Calculations on MgCdSe2 in P3m1, trigonal with GGA-PBEsol (remark: without LO-TO splitting) yield a top optical phonon of 270 cm⁻¹.
Calculations on L21 Fe2CoGa in Fm-3m, cubic with r²SCAN yield a largest atomic moment of 2.77 μB, a magnetisation of 1.75 T, a size of the spin polarisation at Fermi level of 55 % and a lead of parallel spins over the best other order of 136 meV per magnetic atom. When it is measured, the saturation moment per atom is 1.27 μB (L2_1).
Calculations on ZrSiC2 in R3m, rhombohedral (uniaxially strained by +1.5% along [0001]) with GGA-PBE yield a mean electron mass of 0.49 electron masses.
With vdW-DF-cx, we obtain for 1T-titanium disulphide a volume of 18.3 Å³ per atom. Measurements on it find a volume of 19.14 Å³/atom (diffraction).
Calculations on Al3CrO6 in R3 (double counting: following, kelvin: 600) with PBEsol+DMFT at 600 K yield a magnetic ions' share of the states at the poorer edge of the gap by DMFT, taken as 0 if there is no gap or a wide band sets it of 79 % and a mean lasting moment of the Cr atoms by DMFT of 2.9 μB.
With HSE, we obtain for RaHfS3 in I4/mcm, tetragonal a calculated band gap of 1.83 eV.
Calculations on AcMgZn2 in Fm-3m, cubic with r²SCAN yield a volume of 24.2 Å³ per atom.
Calculations on PdIn in Pm-3m, cubic with r²SCAN yield a resistivity at 300 K of 10.3 μΩ cm.
With r2SCAN+rVV10, we obtain for AsTeCl in C2/m a mean electron mass of 0.30 electron masses.
With HSE, we obtain for MnAsO4 (manganese(III) arsenate) in C2/c, monoclinic a calculated band gap of 2.66 eV.
With r2SCAN+U+rVV10, we obtain for Sr2CrRuO6 in R-3, rhombohedral a calculated least direct gap of 1.13 eV.
With PET-OMat-S (machine-learned potential), we obtain for Mg3S2 in R32, rhombohedral a volume of 21.2 Å³ per atom.